DFT results

compound  space group  case  method  cell volume per atom [A^3/atom]  observed
KNa2HfCl8  P2/m  -  r2SCAN+rVV10  26.9  -
AgCu2Sn2  P-6m2  -  DFT-LDA  18.6  -
LiBaSb  P4/nmm  -  DFT (r2SCAN)  31.2  LiBaSb (P63/mmc): volume 31.22 Å³/atom (293 K, diffraction)
ZrSnO4  P-421m  superlattice with a 2 + 2 repeat  rigid-ion Morse (force field)  12.4  -
Cs2Rb3Br3F2  I4/mmm  -  r2SCAN+rVV10  37.3  -
GeTe2  P-3m1  -  SCAN+rVV10  26.7  -
CaIn2SnBr6  R3  -  r2SCAN+rVV10  34.9  -
K2U3O8(IO3)4  P-1  -  DFT (r2SCAN)  16.8  volume 16.28 Å³/atom (293 K, diffraction)
CoOs(NH3)6(SCN)6  P-1  -  r2SCAN+rVV10  11.3  -
Mo2Ga  I4/mmm  -  DFT (r2SCAN)  15.3  -
CoNi3Ag2  P2/m  -  DFT (r2SCAN)  12.9  -
h-BN  P63/mmc  +0.5% strain applied along the [1-100] axis  r2SCAN+rVV10  8.9  unstrained BN (P63/mmc): volume 9.04 Å³/atom (diffraction)
zinc blende CdTe  F-43m  +1% strain applied along the [001] axis  MS2  34.3  unstrained CdTe (F-43m): volume 34.01 Å³/atom (diffraction)
L12 Ni3Mn  Pm-3m  -  DFT-LDA  10.3  volume 11.60 Å³/atom (diffraction)
alpha-Sn  Fd-3m  +1.6% uniaxial strain along [001]  DFT (PBEsol)  35.0  unstrained Sn (Fd-3m): volume 34.19 Å³/atom (diffraction)
C28H26Si2  P-1  -  r2SCAN+rVV10  10.3  volume 11.02 Å³/atom (296 K, diffraction)